Calculated properties

Na<sub>4</sub>Sb<sub>3</sub>AsSe<sub>8</sub> in R-3m by r2SCAN+rVV10 -> ⟨V<sub>Bader</sub>⟩(Na) 9.6 Å^3, ⟨V<sub>Bader</sub>⟩(Sb) 21.7 Å^3, ⟨V<sub>Bader</sub>⟩(As) 18.0 Å^3, ⟨V<sub>Bader</sub>⟩(Se) 34.3 Å^3
SrMg<sub>2</sub>Al<sub>2</sub>N<sub>4</sub> in Cm by DFT (r2SCAN) -> ion-clamped dielectric constant 4.82, ionic dielectric constant 9.02, refractive index (RI) 2.20, optical anisotropy Δn 0.065, sub-bandgap reflectance 0.140, α<sub>el</sub> 14.8 Å³ per formula unit
C<sub>14</sub>H<sub>8</sub>N<sub>2</sub> in P2<sub>1</sub>/c by r2SCAN+rVV10 -> mean atomic volume 10.0 Å³/atom [expt.: volume = 10.44 Å³/atom (296 K, diffraction)]
Hg<sub>2</sub>P<sub>3</sub>Cl in C2/c, H interstitial (H<sub>i</sub>), growth conditions giving the lowest defect formation energy by r2SCAN with HSE06 band edges -> formation energy ΔE<sub>f</sub> with the Fermi level at the center of the bandgap 0.99 eV
Pb<sub>2</sub>SnSTe<sub>2</sub> in P3m1, P = 3 GPa by CHGNet 0.3.0 (machine-learned potential) -> mean atomic volume 29.5 Å³/atom
Mg<sub>4</sub>Al in Immm by DFT (r2SCAN) -> formation energy 0.03 eV per atom
Ta5B12 in R-3m, no spin by optB86b-vdW -> mean atomic volume 9.4 Å³/atom
ScGaF6 in Fm-3m by DFT (r2SCAN) -> mean atomic volume 14.8 Å³/atom
AlO<sub>2</sub>H(100) with an InGaSb<sub>2</sub>(001) [zincblende (100)] overlayer by r2SCAN+rVV10 with HSE06 band edges -> valence-band edge of InGaSb<sub>2</sub> above that of AlO<sub>2</sub>H 4.02 eV, conduction-band edge of InGaSb<sub>2</sub> above that of AlO<sub>2</sub>H -3.72 eV
Ba<sub>3</sub>SrHf<sub>4</sub>O<sub>12</sub> in Amm2, under biaxial strain of +3.6% in the (001) plane, other dimensions fixed by DFT (r2SCAN) (remark: doubtful; without LO-TO splitting) -> highest-frequency Γ mode without LO–TO splitting 760 1/cm
elemental chlorine in Fmmm, P = 2 GPa by vdW-DF3-opt2 -> computed VBM–CBM gap 0.36 eV
C14H14N4O3S in P21 by r2SCAN+rVV10 -> nearest-neighbour H–N distance 1.02 Å, nearest-neighbour C–H distance 1.07 Å, nearest-neighbour C–O distance 1.23 Å, nearest-neighbour C–N distance 1.33 Å, smallest carbon–carbon separation d<sub>min</sub> 1.37 Å, nearest-neighbour C–S distance 1.68 Å
CaOs<sub>2</sub>O<sub>6</sub> in P-31m by DFT (r2SCAN) -> site-averaged Os spin moment (incl. induced contributions) 2.39 Bohr magnetons
LaNi4Pd8 in I4/mmm by phonons alone in PBEsol, with the spins held in order, at 300 K -> electron mean free path due to electron-phonon scattering at 300 K 20.3 nm, intrinsic (phonon-limited) resistivity ρ at 300 K 13.84 uOhm cm
boron nitride in Fmm2 by vdW-DF3-opt2 -> lowest zone-center optical phonon frequency (negative if imaginary) 740.4 1/cm
Fm-3m Co2FeAl(100) on P4/nmm LaCuOS(001) by r2SCAN+rVV10 -> shortest interfacial contact distance 2.38 Å, interfacial dipole energy 0.43 eV